DFT results

| Compound | Space group | System | Method | Result | measured |
|---|---|---|---|---|---|
| H1 P3 Sr2 Y2 | R-3m | temperature: 300 | self-consistent phonons (a learned potential corrected by r²SCAN, on DFT's structure as the potential relaxed it when warm) | minimum static SCPH frequency in the supercell at 300 K with a machine-learned potential corrected to r2SCAN 25 1/cm; lowest static phonon frequency among unit-cell-doubling modes at 300 K from SCPH using an r²SCAN-corrected interatomic potential 25 1/cm; static frequency of the lowest Γ-point optical phonon at 300 K from SCPH with an r2SCAN-corrected potential 60 1/cm; anharmonicity measure σ at 300 K from SCPH with an r2SCAN-corrected potential 0.21; volume at 300 K from SCPH with an r2SCAN-corrected machine-learned potential 24.85 Å³ per atom; vibrational contribution to the free energy at 300 K by SCPH with an interatomic potential corrected to the r2SCAN level -4.2 meV per atom | - |
| Al1 Ga1 O6 Te1 | P42nm | temperature: 300 | self-consistent phonons (a learned potential corrected by r²SCAN, on DFT's structure as the potential relaxed it when warm) | minimum static SCPH frequency in the supercell at 300 K with a machine-learned potential corrected to r2SCAN 82 1/cm; lowest static phonon frequency among unit-cell-doubling modes at 300 K from SCPH using an r²SCAN-corrected interatomic potential 82 1/cm; static frequency of the lowest Γ-point optical phonon at 300 K from SCPH with an r2SCAN-corrected potential 129 1/cm; static frequency of the lowest zone-center optical phonon, if polar, at 300 K (SCPH, r2SCAN-corrected potential) 129 1/cm; anharmonicity measure σ at 300 K from SCPH with an r2SCAN-corrected potential 0.18; volume at 300 K from SCPH with an r2SCAN-corrected machine-learned potential 10.08 Å³ per atom | - |
| rock salt AgBr | Fm-3m | temperature: 300 | self-consistent phonons (a learned potential corrected by r²SCAN+rVV10, on DFT's structure as the potential relaxed it when warm) | minimum static SCPH frequency in the supercell at 300 K with a machine-learned potential corrected to r2SCAN 17 1/cm; lowest static phonon frequency among unit-cell-doubling modes at 300 K from SCPH using an r²SCAN-corrected interatomic potential 26 1/cm; static frequency of the lowest Γ-point optical phonon at 300 K from SCPH with an r2SCAN-corrected potential 80 1/cm; static frequency of the lowest zone-center optical phonon, if polar, at 300 K (SCPH, r2SCAN-corrected potential) 80 1/cm; degree of anharmonicity σ at 300 K from SCPH, as relaxed with a machine-learning potential corrected to r²SCAN+rVV10 0.46; vibrational contribution to the free energy at 300 K by SCPH with an interatomic potential corrected to the r2SCAN level -81.5 meV per atom | - |
| Ba2OF2 | P-3m1 | temperature: 300 | self-consistent phonons (a learned potential corrected by r²SCAN, on DFT's structure as the potential relaxed it when warm) | minimum static SCPH frequency in the supercell at 300 K with a machine-learned potential corrected to r2SCAN 26 1/cm; lowest static phonon frequency among unit-cell-doubling modes at 300 K from SCPH using an r²SCAN-corrected interatomic potential 48 1/cm; static frequency of the lowest Γ-point optical phonon at 300 K from SCPH with an r2SCAN-corrected potential 67 1/cm; anharmonicity measure σ at 300 K from SCPH with an r2SCAN-corrected potential 0.29; volume at 300 K from SCPH with an r2SCAN-corrected machine-learned potential 20.61 Å³ per atom; vibrational contribution to the free energy at 300 K by SCPH with an interatomic potential corrected to the r2SCAN level -21.3 meV per atom | - |
| hexagonal LiZnSb | P63mc | temperature: 300 | self-consistent phonons (a learned potential corrected by r²SCAN+rVV10, on DFT's structure as the potential relaxed it when warm) | minimum static SCPH frequency in the supercell at 300 K with a machine-learned potential corrected to r2SCAN 25 1/cm; lowest static phonon frequency among unit-cell-doubling modes at 300 K from SCPH using an r²SCAN-corrected interatomic potential 28 1/cm; static frequency of the lowest Γ-point optical phonon at 300 K from SCPH with an r2SCAN-corrected potential 62 1/cm; degree of anharmonicity σ at 300 K from SCPH, as relaxed with a machine-learning potential corrected to r²SCAN+rVV10 0.29; volume at 300 K from SCPH with an r2SCAN-corrected machine-learned potential 20.33 Å³ per atom; vibrational contribution to the free energy at 300 K by SCPH with an interatomic potential corrected to the r2SCAN level -28.3 meV per atom | - |
| Ir3 Sb2 Ta3 Zn1 | Imm2 | temperature: 300 | self-consistent phonons (a learned potential corrected by r²SCAN, on DFT's structure as the potential relaxed it when warm) | minimum static SCPH frequency in the supercell at 300 K with a machine-learned potential corrected to r2SCAN 27 1/cm; lowest static phonon frequency among unit-cell-doubling modes at 300 K from SCPH using an r²SCAN-corrected interatomic potential 54 1/cm; static frequency of the lowest Γ-point optical phonon at 300 K from SCPH with an r2SCAN-corrected potential 98 1/cm; anharmonicity measure σ at 300 K from SCPH with an r2SCAN-corrected potential 0.13; volume at 300 K from SCPH with an r2SCAN-corrected machine-learned potential 19.29 Å³ per atom; vibrational contribution to the free energy at 300 K by SCPH with an interatomic potential corrected to the r2SCAN level -25.2 meV per atom | - |
| antiperovskite Ca3SbN | - | temperature: 300 | self-consistent phonons (a learned potential corrected by r²SCAN, on DFT's structure as the potential relaxed it when warm) | minimum static SCPH frequency in the supercell at 300 K with a machine-learned potential corrected to r2SCAN 58 1/cm; lowest static phonon frequency among unit-cell-doubling modes at 300 K from SCPH using an r²SCAN-corrected interatomic potential 74 1/cm; static frequency of the lowest Γ-point optical phonon at 300 K from SCPH with an r2SCAN-corrected potential 114 1/cm; static frequency of the lowest zone-center optical phonon, if polar, at 300 K (SCPH, r2SCAN-corrected potential) 114 1/cm; anharmonicity measure σ at 300 K from SCPH with an r2SCAN-corrected potential 0.19; volume at 300 K from SCPH with an r2SCAN-corrected machine-learned potential 23.09 Å³ per atom | volume 22.87 Å³/atom (diffraction) |
| CuInTe2 | I-42d | temperature: 300 | self-consistent phonons (a learned potential corrected by r²SCAN, on DFT's structure as the potential relaxed it when warm) | minimum static SCPH frequency in the supercell at 300 K with a machine-learned potential corrected to r2SCAN 26 1/cm; lowest static phonon frequency among unit-cell-doubling modes at 300 K from SCPH using an r²SCAN-corrected interatomic potential 36 1/cm; static frequency of the lowest Γ-point optical phonon at 300 K from SCPH with an r2SCAN-corrected potential 49 1/cm; static frequency of the lowest zone-center optical phonon, if polar, at 300 K (SCPH, r2SCAN-corrected potential) 49 1/cm; anharmonicity measure σ at 300 K from SCPH with an r2SCAN-corrected potential 0.27; volume at 300 K from SCPH with an r2SCAN-corrected machine-learned potential 30.60 Å³ per atom | volume 29.33 Å³/atom (diffraction) |